CoNi4Ru (space group C2/m) was studied in r²SCAN+SOC, where its orbital moments (spins along b, Co) equals 0.074 μB.
Within r²SCAN+rVV10, Ba2CaAl2P4 (space group C2/m) is found to have a rms displacement at 298 K (Al, a) of 0.088 Å, a rms displacement at 298 K (Al, b) of 0.086 Å, a rms displacement at 298 K (Al, c) of 0.095 Å, a rms displacement at 298 K (P, a) of 0.091 Å, a rms displacement at 298 K (P, b) of 0.087 Å and a rms displacement at 298 K (P, c) of 0.090 Å.
Holes in ordered Hg0.5Cd0.5Te (space group I-42d) was studied in r²SCAN+SOC (remark: The undoped crystal's own electrons and holes change the coefficient by 10 μV/K or more up to 10¹⁸ per cm³ at 300 K, up to 10¹⁹ at 600 K and up to 10¹⁹ at 900 K, and the second set's often at heavier doping and lower temperature too. Those values, of which some even have their sign reversed, hang on the gap, and on giving electrons and holes the same relaxation time. r2SCAN usually makes a gap too narrow. HSE06 gives these bands a gap of 0.48 eV), where its highest power factor over relaxation time (with a coefficient of at least 100 microvolt per K, 900 K) equals 29 ×10¹⁰ W/(m K² s).
Within GGA-PBEsol, ordered IrSn0.5Ge0.5Te4 (space group P-1) is found to have a volume of 26.2 Å³ per atom.
Within r2SCAN meta-GGA, Si0.8Al0.2O1.9 deposited on InGaAs2 (remark: a learned potential made the glass; this method failed its lab check) is found to have an insulator density of 2.261 g/cm³ and an insulator's optical permittivity of 2.173.
Within r2SCAN meta-GGA, the Cl_S–Nb_Mo complex in molybdenite (moly disulfide) (space group P63/mmc) is found to have a lowest energy found relative to the nearest pair (charge 0, 3.98 Å apart) of 0.27 eV, a lowest energy found relative to the nearest pair (charge 0, 4.61 Å apart) of 0.49 eV and a lowest energy found relative to the nearest pair (charge 0, 5.08 Å apart) of 0.28 eV.
LiH2AsO4 (lithium dihydrogen arsenate) (space group Pna21) was studied in r2SCAN meta-GGA, where its quadrupole coupling size (As) equals 67.2 MHz and its highest NQR line (As) equals 35.8 MHz.
Within r2SCAN meta-GGA, Y5P4Te (space group Immm) is found to have a volume of 24.1 Å³ per atom.
Zr3P (space group Pnma) was studied in r2SCAN meta-GGA, where its formation energy equals -0.93 eV per atom.
Sr2ZnN2 (space group I4/mmm) was studied in r2SCAN meta-GGA, where its isochoric specific heat at 298 K equals 0.401 J/(g K).
Within PET-OMat-S (machine-learned potential), CoNiAl3 (space group Imm2) (+1% biaxial strain in the (100) plane) is found to have a volume of 13.5 Å³ per atom.
Within r2SCAN meta-GGA, Gd3InO6 (space group Ia-3) is found to have a bulk modulus of 144 GPa.
Within r²SCAN+U, Ba3CaMo2O9 (space group C2) (at 600 K) is found to have a frequency below which heat is carried in 100 nm grains (50%) of 63 cm-1 and a frequency below which heat is carried in 100 nm grains (90%) of 319 cm-1.
Within r²SCAN+U, BaCr4Sb2O12 (space group I4/m) (remark: elastically unstable) is found to have an elastic constant (C16) of -32.8 GPa.
ScPt2Zn3 (space group P6/mmm) was studied in r2SCAN meta-GGA, where its plasma frequency equals 6.21 eV, its rms Fermi velocity equals 6.74 ×10⁵ m/s, its resistivity times mean free path equals 9.64 ×10⁻¹⁶ Ω m², its lowest plasma frequency equals 5.08 eV, its highest plasma frequency equals 8.02 eV and its resistivity times mean free path along best axis equals 6.61 ×10⁻¹⁶ Ω m².
Within r²SCAN+rVV10, LiNp2I8 (space group P-1) is found to have an electrons per atom (filled shells, Np 6d) of 2.1, an electrons per atom (filled shells, Np 5f) of 4.1, a band centre from the valence band top (filled shells, Np 5f) of -0.95 eV, an electrons per atom (filled shells, I 5p) of 5.2 and a band centre from the valence band top (filled shells, I 5p) of -2.12 eV.
Ni3Zn2Ge (space group P-3m1) was studied in r2SCAN meta-GGA, where its plasma frequency equals 6.49 eV, its rms Fermi velocity equals 6.28 ×10⁵ m/s, its resistivity times mean free path equals 7.49 ×10⁻¹⁶ Ω m², its lowest plasma frequency equals 6.33 eV, its highest plasma frequency equals 6.57 eV and its resistivity times mean free path along best axis equals 7.19 ×10⁻¹⁶ Ω m².
Within r2SCAN meta-GGA, Cu2Al2SeS3 (space group C2) is found to have an electron Frohlich coupling of 0.324, an electron polaron binding of 16 meV, an electron polaron mass of 0.28 m_e, a hole Frohlich coupling of 0.639 and a hole polaron binding of 33 meV.
Within r2SCAN meta-GGA, Pd2Si (space group P4/nmm) is found to have a bulk modulus of 177 GPa.
chalcopyrite AgGaTe2(101) on a cubic BP(110) substrate was studied in r²SCAN+rVV10, where its work of separation equals 0.889 J/m², its shortest distance across equals 2.16 Å and its interface dipole equals -0.201 eV.
Ba5SrTe6 (space group C2/m) was studied in r²SCAN and r²SCAN+rVV10, where its electronic permittivity equals 5.38, its ionic permittivity equals 5.69, its refractive index equals 2.32, its birefringence equals 0.001, its reflectance below the gap equals 0.158 and its electronic polarisability equals 71.7 Å³ per formula unit.
Within r²SCAN+U+rVV10, (NH4)2Ni(H2P2O7)2·2H2O (space group P-1) is found to have a volume of 9.0 Å³ per atom. In the lab, (NH4)2Ni(H2P2O7)2·2H2O (P-1) shows a volume of 9.62 Å³/atom (301 K, diffraction).
Within r2SCAN meta-GGA, Ba2CaTi3F18 (space group Immm) is found to have a formation energy of -3.91 eV per atom.
Within r2SCAN meta-GGA, Li3CuCl4 (space group Pmn21) is found to have a volume of 20.1 Å³ per atom.